- niobium-doped WSe$_{2}$ with a dopant concentration of 10^20.56 cm⁻³, grown at 650 °C and anion share 0.3: VASP (PBEsol) log10 of the hole concentration in cm⁻³ 20.56, acceptor level measured from the valence-band edge 0.0789 eV, solute supersaturation Δμ -0.202 eV
- AgNi$_{2}$Sn intermetallic in Fm-3m, No. 225: PBEsol lowest optical phonon frequency at Γ (imaginary shown as negative) 150.9 cm-1
- Sr3BiO3Cl3 in Pnma: r2SCAN+rVV10 volume per atom 21.8 A^3/atom
- CsPbI$_{3}$ (cesium lead iodide) in P-1, No. 2: r2SCAN+rVV10 volume per atom 48.7 A^3/atom [measured: CsPbI3 (Pnma): volume = 44.51 Å³/atom (295 K, diffraction)]
- Cs$_{2}$TeI$_{6}$ in Fm-3m, No. 225: WC calculated direct band gap 1.591 eV
- CrZr3O9 in P-3: r2SCAN+rVV10 D$_{calc}$ 4.26 g/cc, energy above the convex hull of competing phases 43 meV/atom, cohesion energy 6.76 eV/atom
- Cs2W2O7 in C2/c: r2SCAN total magnetic moment per atom 0.00 Bohr magnetons per atom
- alpha-Al$_{2}$O$_{3}$: r2SCAN r2SCAN-calculated ε$_{inf}$ 3.05 [measured: electronic permittivity = 3.1 (single crystal, 300 K)]
- YTaSi$_{2}$ (yttrium tantalum silicide) in Pmc2$_{1}$, No. 26, (010) surface plane, t$_{film}$ = 15.9 Å: PBEsol work function φ 3.28 eV
- CsNaLa$_{2}$O$_{4}$ (cesium sodium lanthanum oxide) in P2/m, No. 10: r2SCAN+rVV10 D$_{calc}$ 5.36 g/cc, cohesion energy 5.52 eV/atom
- Mn3FeO4 in I222: r2SCAN+U calculated min. direct gap 0.56 eV
- La$_{2}$RhSn$_{4}$ intermetallic in Amm2, No. 38: r2SCAN+rVV10 total magnetic moment per atom 0.00 Bohr magnetons per atom